Ba3Ti2SnO9 in P-3m1; PET-OMAD-S (machine-learned potential); elastic stiffness coefficient c$_{44}$: 98.54 GPa; isotropic Poisson ratio (VRH): 0.237; longitudinal wave speed c$_{L}$ in a polycrystal: 6.752 km/s; S-wave velocity of the polycrystalline material: 3.962 km/s; Debye temperature derived from elastic moduli: 555.5 K
ordered Cd$_{0.2}$Zn$_{0.8}$S in No. 160; PET-OMAD-S (machine-learned potential); elastic stiffness coefficient c$_{44}$: 24.93 GPa; isotropic Poisson ratio (VRH): 0.320; longitudinal wave speed c$_{L}$ in a polycrystal: 5.015 km/s; S-wave velocity of the polycrystalline material: 2.578 km/s; Debye temperature derived from elastic moduli: 315.4 K
CuSnBiTe in No. 160; PET-MAD-S 1.6 (machine-learned potential); elastic stiffness coefficient c$_{44}$: 11.29 GPa; isotropic Poisson ratio (VRH): 0.325; longitudinal wave speed c$_{L}$ in a polycrystal: 3.034 km/s; S-wave velocity of the polycrystalline material: 1.546 km/s; Debye temperature derived from elastic moduli: 163.1 K
TaW$_{2}$ in No. 194; EAM (force field); elastic stiffness coefficient c$_{44}$: 84.89 GPa; isotropic Poisson ratio (VRH): 0.321; longitudinal wave speed c$_{L}$ in a polycrystal: 4.612 km/s; S-wave velocity of the polycrystalline material: 2.369 km/s; Debye temperature derived from elastic moduli: 302.7 K
Sc3VRu4 in R-3m; PET-OMat-S (machine-learned potential); elastic stiffness coefficient c$_{44}$: 79.76 GPa; isotropic Poisson ratio (VRH): 0.321; longitudinal wave speed c$_{L}$ in a polycrystal: 5.611 km/s; S-wave velocity of the polycrystalline material: 2.884 km/s; Debye temperature derived from elastic moduli: 383.9 K
Pt$_{4}$NiCu$_{3}$ in No. 123; EAM (force field); elastic stiffness coefficient c$_{44}$: 83.37 GPa; largest normal-mode wavenumber at the simulation cell's Brillouin-zone center: 241.3 cm⁻¹; isotropic Poisson ratio (VRH): 0.377; longitudinal wave speed c$_{L}$ in a polycrystal: 4.017 km/s; S-wave velocity of the polycrystalline material: 1.786 km/s; Debye temperature derived from elastic moduli: 256.8 K
HfTaVC$_{2}$ in No. 160; MACE-MPA-0 (machine-learned potential); elastic stiffness coefficient c$_{44}$: 65.89 GPa; isotropic Poisson ratio (VRH): 0.311; longitudinal wave speed c$_{L}$ in a polycrystal: 5.505 km/s; S-wave velocity of the polycrystalline material: 2.884 km/s; Debye temperature derived from elastic moduli: 413.1 K
LaAuGa$_{2}$Al$_{4}$ in No. 123; PET-MAD-S 1.6 (machine-learned potential); elastic stiffness coefficient c$_{44}$: 52.88 GPa; isotropic Poisson ratio (VRH): 0.284; longitudinal wave speed c$_{L}$ in a polycrystal: 4.976 km/s; S-wave velocity of the polycrystalline material: 2.732 km/s; Debye temperature derived from elastic moduli: 337.9 K
Pu$_{2}$Pt$_{2}$Ga in No. 127; PET-OMat-S (machine-learned potential) (remark: not the ground state); elastic stiffness coefficient c$_{44}$: 38.82 GPa; isotropic Poisson ratio (VRH): 0.354; longitudinal wave speed c$_{L}$ in a polycrystal: 3.074 km/s; S-wave velocity of the polycrystalline material: 1.461 km/s; Debye temperature derived from elastic moduli: 175.8 K
BaSnO$_{3}$ in No. 148; MACE-MPA-0 (machine-learned potential); elastic stiffness coefficient c$_{44}$: 29.02 GPa; isotropic Poisson ratio (VRH): 0.328; longitudinal wave speed c$_{L}$ in a polycrystal: 4.618 km/s; S-wave velocity of the polycrystalline material: 2.338 km/s; Debye temperature derived from elastic moduli: 304.1 K [expt.: BaSnO3 (Pm-3m): Poisson's ratio = 0.221 (polycrystal, 95% dense, ultrasonic pulse-echo), transverse speed of sound = 3814 m/s, or 3.814 km/s (ceramic, 95% dense, ultrasonic pulse-echo), Debye temperature = 522 K (polycrystal, 95% dense, from elastic constants, ultrasonic pulse-echo sound speeds); BaSnO3 (cubic perovskite, Pm-3m): longitudinal speed of sound = 6150 m/s]
TiAl in P63/mmc; PET-OMAD-S (machine-learned potential); elastic stiffness coefficient c$_{44}$: 79.68 GPa; isotropic Poisson ratio (VRH): 0.224; longitudinal wave speed c$_{L}$ in a polycrystal: 6.698 km/s; S-wave velocity of the polycrystalline material: 3.994 km/s; Debye temperature derived from elastic moduli: 521.8 K [expt.: TiAl (γ, P4/mmm): Poisson's ratio = 0.238]
Zr$_{2}$WTi$_{2}$C$_{5}$ in No. 166, R$\bar{3}$m-type order, 25% pairs of dissimilar atoms; PET-MAD-S 1.6 (machine-learned potential); elastic stiffness coefficient c$_{44}$: 184.0 GPa; largest normal-mode wavenumber at the simulation cell's Brillouin-zone center: 707.9 cm⁻¹; energy per atom referenced to the R$\bar{3}$m-ordered phase with 0% unlike pairs: 4.681 meV atom⁻¹; isotropic Poisson ratio (VRH): 0.220; longitudinal wave speed c$_{L}$ in a polycrystal: 7.771 km/s; S-wave velocity of the polycrystalline material: 4.658 km/s